Simulation summary

With r2SCAN+rVV10 shifted to the HSE06 gap, we obtain for C12H20O5 in C2 a refractive index (589 nm, nearly ⊥ ab plane) of 1.57, a n (E ∥ b, λ = 589 nm) of 1.64 and a n(589 nm) at 6° from the a axis of 1.68. With r2SCAN+U, we obtain for Rb2NpI2Br4 in I4/mmm a magnetic moment per atom of 0.00 Bohr magnetons per atom. With r²SCAN, we obtain for TlCoRhSe3 in P21/m an enthalpy of formation of -0.41 eV atom⁻¹. Calculations on V7W6 in R-3m with r²SCAN yield a 400–700 nm absorption cross section per volume of a sphere in water in the small-particle limit of 9.0 μm²/μm³ and a 700–1350 nm absorption cross section per volume of a sphere in water in the small-particle limit of 3.6 μm²/μm³. Calculations on Ag8TiSe6 in Pmn21 with r2SCAN shifted to the HSE06 gap yield a refractive index n (λ → ∞) of 3.08, an ε∞ of 9.51, an index of refraction n for 589 nm light of 4.10, a birefringence in the long-wavelength limit of 0.036, a refractive-index anisotropy at 589 nm of 0.243 and a direct absorption onset at α = 1 μm⁻¹ of 1.46 eV. Calculations on Y2ScSbO7 in Imma with r²SCAN yield a K/μ of 1.75, a longitudinal sound velocity vL of 7.61 km s⁻¹, a vt of 4.34 km s⁻¹, a mean acoustic wave velocity of 4.82 km s⁻¹, a Debye temperature (ΘD) of 617 K and a theoretical minimum κL of 1.7 W m⁻¹ K⁻¹. With PBEsol+SOC, we obtain for SrSnP in P4/nmm an electron–phonon coupling constant λ of 0.46, a relative contribution of the three lowest phonon branches to λ of 45 %, a superconducting Tc of 0.43 K, a superconducting Tc from anisotropic theory of 0.58 K, a Tc^McMillan of 0.48 K and an Allen–Dynes Tc of 0.49 K. When SrSnP (P4/nmm) is measured, the electron–phonon coupling constant is 0.55 (tetragonal CaGaN type, single crystal, by McMillan's formula, heat capacity with inverted McMillan formula) and the superconducting temperature is 2.3 K (by heat capacity, on a single crystal). With r²SCAN, we obtain for IrZn4 in C2/c an average QTAIM atomic volume of Ir of 20.1 Å^3 and an average QTAIM atomic volume of Zn of 12.2 Å^3. With r2SCAN+U, we obtain for LiCoFeO4 in Imma an enthalpy of formation of -1.52 eV atom⁻¹. With r2SCAN with HSE06 band edges, we obtain for interstitial O in CaAg2O4 in I41/a a (0/+1) thermodynamic transition level above the valence band edge of 0.87 eV and a (0/+1) thermodynamic transition level below the conduction band edge of 1.61 eV. With r2SCAN+SOC, we obtain for cadmium replacing titanium in Ti4O5 in I4/m (1 in 16) an electronic density of states near the Fermi level (within about 0.4 eV) of 0.389 states/eV per atom. With r²SCAN, we obtain for YCu4Ga8 in I4/mmm an unscreened free-carrier plasma energy ħω_p of 5.49 eV, a lowest principal unscreened plasma frequency of 5.43 eV, an energy of the lowest plasmon mode of 14.74 eV, a −ε1/ε2 at 633 nm of 0.45, an absorptance averaged over the solar spectrum in the opaque limit of 27 % and a light transmittance τv of a 10 nm layer of 11 %. With GW (G₀W₀@r2SCAN), we obtain for RbLaS2 in R-3m a theoretical Eg of 3.83 eV. In the lab, RbLaS2 (R-3m) shows a band gap of 3.84 eV (doped, band edge in photoluminescence excitation). With r²SCAN, we obtain for NiIr7 in Fm-3m a logarithmic derivative of the magnetic moment with respect to volume of 0.92 and a bulk modulus B of 350 GPa. Calculations on Cs2HfIBr5 in I4mm with r2SCAN shifted to the HSE06 gap+SOC yield a direct absorption onset at α = 1 μm⁻¹ of 3.56 eV, a theoretical blueshift of the absorption onset from the bandgap of 0.14 eV, a direct absorption onset at α = 10 μm⁻¹ of 3.90 eV, a direct absorption coefficient at 589 nm of 0.00 per μm and an ideal PCE at 0.5 μm absorber thickness (direct transitions only) of 1.1 %. Calculations on a-Sb35Se65 (at.%) with r2SCAN+rVV10 (remark: a learned potential made the glass) yield a material density of 5.133 g cm⁻³ and a formation energy relative to the pure elements of -0.145 eV atom⁻¹. Calculations on LiCa2YSe4 in P2/m with r²SCAN yield a density of states effective mass for electrons of 0.68 m0, a NC (300 K) of 1.4e+19 per cm³, an energy separation to the next conduction band of 1.77 eV, a hole effective mass of 0.93 m0, a hole density-of-states effective mass of 1.5 m0 and a 300 K effective density of valence-band states NV of 4.7e+19 per cm³. Calculations on LiTaIr2 in Fm-3m with r²SCAN yield a plasma frequency of 1.38 eV, an rms Fermi velocity ⟨v_F²⟩^(1/2) of 4.48 ×10⁵ m/s and a ρλ of 125 ×10⁻¹⁶ Ω m². Calculations on Na4TaN3 in Ibca with r²SCAN yield an energy above hull (E_hull) of 0.0 meV/atom, a cohesion energy of 3.96 eV atom⁻¹, a D_calc of 4.46 g cm⁻³ and a DFT+SOC formation energy of -0.626 eV atom⁻¹. With r2SCAN+rVV10, we obtain for (NH4)2Mg3(SO4)3(OH)2·2H2O in Cmc21 a closest H–O contact distance of 0.97 angstrom, a closest N–H contact distance of 1.02 angstrom, a closest S–O contact distance of 1.47 angstrom and a closest Mg–O contact distance of 2.03 angstrom. With r²SCAN, we obtain for MgGa4O7 in C2/c an axial strain εa (%) at a volume strain of 1% of 0.45, a per cent change in b-axis length for a unit-cell volume change of 1 per cent of 0.29 and a relative change in cell parameter c (%) for a relative volume change of 1% of 0.27. Calculations on C8H6Cl2CuN2 in C2/m with r2SCAN+rVV10 yield an effective electron mass in the b direction of 9.1 m0. Calculations on BaRhAgSb2 in P4/nmm with r2SCAN+rVV10 yield a closest Rh–Sb contact distance of 2.64 angstrom, a closest Ag–Sb contact distance of 2.88 angstrom and a closest Ba–Sb contact distance of 3.54 angstrom. With r2SCAN+SOC, we obtain for negative charge carriers (e⁻) in YHfSbO6 in P-31c a highest power factor normalised by the relaxation time at room temperature of 14 ×10¹⁰ W/(m K² s), a highest power factor normalised by the relaxation time at 600 K of 31 ×10¹⁰ W/(m K² s) and a highest power factor normalised by the relaxation time at 900 K of 40 ×10¹⁰ W/(m K² s).